- ScAgSe2 (10-10) (P-3m1), film thickness 13.4 Å: hybrid DFT (HSE06) calculated E_gap 1.8 eV
- Ba2Nb5O9 (P4/mmm): DFT (r2SCAN) average volume per atom 13 Å3/atom [observed: volume = 13.29 Å³/atom (diffraction)]
- Cu5Zn4In (P4/mmm), uniaxially strained by +1.6% along [110]: hybrid DFT (HSE06) (remark: doubtful) E(ε) − E(0) 1.255 meV per atom
- Ga2SnBi2 (P4/mbm): r²SCAN+rVV10 L* value 92, CIELAB a* 0.00, CIELAB b* (+ yellow, − blue) 1, C* (CIELAB color) 1